Calculated properties

crystal, space group, system, method, remark, result, experiment
TiRhTe4, C2/m, -, r2SCAN+rVV10, "metallic, and in good metals electrons carry most of the heat", bulk over shear modulus 2.05; longitudinal sound speed 2.73 km/s; transverse sound speed 1.48 km/s; mean sound speed 1.65 km/s; Debye temperature 165 K; minimum lattice thermal conductivity 0.35 W/(m K), -
In2CoPd6, C2/m, -, PBEsol, -, net magnetic moment 0.2 μB per atom, -
Zr2PaLi3Se6, C2/m, -, r2SCAN, -, states at Fermi level with spin-orbit coupling 0.26 per eV per atom, -
Al2Pd2Ca, I4/mmm, -, r2SCAN, -, quadrupole coupling size (Pd) 56.6 MHz; highest NQR line (Pd) 17.0 MHz; field gradient Vzz (Al) -0.36 ×10²¹ V/m²; field gradient's asymmetry (Al) 0.00; quadrupole coupling size (Al) 1.29 MHz; highest NQR line (Al) 0.386 MHz, -
Sr6CaSn(BO3)6, R-3, -, "r2SCANh, of the electrons alone, at long wavelengths", -, birefringence 0.008; refractive index 1.710, -
NiNd2BaO5, Immm, -, r2SCAN+U, -, "electrons per atom (filled shells, O 2p) 5.0; band centre from the valence band top (filled shells, O 2p) -2.13 eV", -
crystalline Mo3AlN4/a-Al2O3 interface, -, -, r2SCAN with HSE06 band edges, a learned potential made the glass; doubtful, hole barrier 5.047 eV, -
InCeTl2Cl6, P21/c, -, r2SCAN+U, -, "sizes of spin moments (with spin-orbit coupling, Ce) 0.98 μB; net spin moment (with spin-orbit coupling) 0.99 μB per formula unit", -
Zn2Cu4Ba3, C2/m, -, r2SCAN, -, nearest neighbours (Cu–Zn) 2.45 Å; nearest neighbours (Cu–Cu) 2.50 Å; nearest neighbours (Ba–Cu) 3.15 Å, -
GaSb/MgSe0.75Te0.25 on GaSb(110), -, -, HSE06+SOC, -, hole barrier from the first layer into the second 2.029 eV; calculated first layer's gap 0.593 eV; calculated second layer's gap 2.865 eV, -
Ga5CuCa6, Cmmm, -, r2SCAN, "metallic, and in good metals electrons carry most of the heat", bulk over shear modulus 1.91; longitudinal sound speed 4.36 km/s; transverse sound speed 2.42 km/s; mean sound speed 2.70 km/s; Debye temperature 279 K; minimum lattice thermal conductivity 0.62 W/(m K), -
lanthanum(III) phosphate, I41/a, -, r2SCAN, -, volume 12 Å³ per atom, LaPO4 (P21/c): volume 12.79 Å³/atom (diffraction)
NbAg3Se2S2, Cmm2, "F_S, under the most favorable growth conditions for the defect", r2SCAN+rVV10 with HSE06 band edges, -, formation energy with Fermi level at valence band top (charge +1) 1.18 eV; formation energy with Fermi level at valence band top (charge 0) 2.37 eV; formation energy with Fermi level at valence band top (charge -1) 3.95 eV, -
Te2SO7, Pmn21, -, r2SCAN+rVV10, without LO-TO splitting, highest zone-center phonon frequency 1208 cm⁻¹, -
rutile germanium(IV) oxide, -, As_Ge–As_Ge center, HSE06, -, binding energy (positive if they attract) (As_Ge(+1) + As_Ge(+1) → As_Ge–As_Ge(+2)) -0.33 eV; binding energy (positive if they attract) (As_Ge(-1) + As_Ge(+1) → As_Ge–As_Ge(0)) 0.65 eV, -
Be2ZnS3, Fdd2, -, r2SCAN, -, shear modulus 55.3 GPa; Young's modulus 138 GPa; Poisson ratio 0.25; density 3.11 g/cm³; hydrostatic bulk modulus 90.3 GPa; universal anisotropy index 0.50, -